{"compound": "tetragonal Ta5Tc3", "space_group": "P4/mmm", "method": "r2SCAN meta-GGA", "calculated E_g [eV]": 0.00}
{"compound": "monoclinic CuMg(SeO4)2", "space_group": "P21/c", "method": "r2SCAN meta-GGA", "calculated E_g [eV]": 1.74}
{"compound": "orthorhombic In3As2Sb", "space_group": "Imm2", "method": "HISS", "calculated E_g [eV]": 0.47}
{"compound": "monoclinic B2SbAs", "space_group": "Cm", "system": "+1% uniaxial strain along [100]", "method": "GW (G0W0@r2SCAN)", "calculated E_g [eV]": 1.28}
{"compound": "tetragonal NaCr2CmO8", "space_group": "I-4m2", "method": "HSE06 hybrid DFT", "calculated E_g [eV]": 3.43}
{"compound": "L21 MnCo2Ge", "system": "-4.5% biaxial strain in the (001) plane, other dimensions held", "method": "r2SCAN+rVV10", "calculated E_g [eV]": 0.00, "lab value": "unstrained MnCo2Ge (L21 Heusler, Fm-3m): band gap 0 eV (metallic, no gap)"}
{"compound": "Ag2Zn2TeO6", "space_group": "C2/m", "system": "at 8 GPa", "method": "HSE06 hybrid DFT", "calculated E_g [eV]": 1.94}
{"compound": "rhombohedral HfSiC2", "space_group": "R3m", "system": "+2.25% uniaxial strain along [0001], other dimensions held", "method": "HSE06 hybrid DFT", "calculated E_g [eV]": 1.27}
{"compound": "orthorhombic ordered LaRuSi0.5Ge0.5", "space_group": "Imma", "method": "HSE06 hybrid DFT", "calculated E_g [eV]": 0.00}
{"compound": "Sr2SnGe2", "space_group": "Cmmm", "method": "HSE06 hybrid DFT", "calculated E_g [eV]": 0.00}
{"compound": "orthorhombic Sc2PtSi3", "space_group": "Fmmm", "method": "r2SCAN meta-GGA", "calculated E_g [eV]": 0.00}
{"compound": "MnAu3", "system": "thin (100)-oriented layer, about 8 Å thick", "method": "r2SCAN meta-GGA", "calculated E_g [eV]": 0.00}
{"compound": "tetragonal ThRu2Ge2", "space_group": "I4/mmm", "method": "HSE06 hybrid DFT", "calculated E_g [eV]": 0.00}
{"compound": "orthorhombic YZn3Al2", "space_group": "Cmmm", "system": "on the lattice of YCu3Al2", "method": "BEEF-vdW", "calculated E_g [eV]": 0.00}
{"compound": "(0 1 0)-oriented monoclinic Mg2PdAu6 surface", "space_group": "C2/m", "system": "5.9 Å film", "method": "DFT (PBEsol)", "calculated E_g [eV]": 0.00}
{"compound": "trigonal LaAgCdSb2", "space_group": "P3m1", "system": "+1.5% shear strain between [11-20] and [1-100]", "method": "HSE06 hybrid DFT", "calculated E_g [eV]": 0.52}
{"compound": "NaSi2N3", "space_group": "Cmc21", "method": "r2SCAN meta-GGA", "calculated E_g [eV]": 4.94}
{"compound": "tetragonal Sc4GeS3", "space_group": "I4/mmm", "method": "HSE06 hybrid DFT", "calculated E_g [eV]": 0.00}
{"compound": "trigonal Ba2BeH6", "space_group": "P-3m1", "method": "HSE06 hybrid DFT", "calculated E_g [eV]": 3.01}
{"compound": "B2O3", "space_group": "Pbcn", "method": "PBE0", "calculated E_g [eV]": 11.34, "lab value": "B2O3 (α, hexagonal, P3121): band gap 9.0 eV"}
{"compound": "tetragonal FeCu4ZnAl2", "space_group": "P4/mmm", "method": "r2SCAN meta-GGA", "calculated E_g [eV]": 0.00}
{"compound": "monoclinic Ba2Bi2O5", "space_group": "P21/c", "method": "HSE06 hybrid DFT", "calculated E_g [eV]": 2.93}
{"compound": "tetragonal Zr2N2O", "space_group": "I4/mmm", "system": "+0.8% biaxial strain in the (001) plane", "method": "DFT (PBEsol)", "calculated E_g [eV]": 1.46}
{"compound": "monoclinic Y3Hf2ZrP6", "space_group": "C2/m", "method": "vdW-DF-cx", "calculated E_g [eV]": 0.00}
{"compound": "RbBr2Cl", "space_group": "R3m", "method": "r2SCAN+rVV10", "calculated E_g [eV]": 2.29}
{"compound": "tetragonal BaSr2In", "space_group": "P4mm", "method": "HISS+SOC", "calculated E_g [eV]": 0.00}
{"compound": "Ag3UI2Br6", "space_group": "C2/m", "method": "HSE06 hybrid DFT", "calculated E_g [eV]": 1.49}
{"compound": "trigonal ZrSn2S3Se3", "space_group": "P3m1", "method": "r2SCAN+D3(BJ)", "calculated E_g [eV]": 0.87}
{"compound": "orthorhombic Na2PbI4", "space_group": "Cmmm", "method": "HSE06 hybrid DFT", "calculated E_g [eV]": 3.60}
{"compound": "rhombohedral ordered Mg0.25Cd0.5Zn0.25O", "space_group": "R3m", "method": "HSE06 hybrid DFT", "calculated E_g [eV]": 1.55}
{"compound": "cubic Rb2BiNbO6", "space_group": "Fm-3m", "method": "HSE06 hybrid DFT", "calculated E_g [eV]": 1.75}
{"compound": "orthorhombic Rb2Na2SiO4", "space_group": "Pbca", "method": "HSE06 hybrid DFT", "calculated E_g [eV]": 4.81}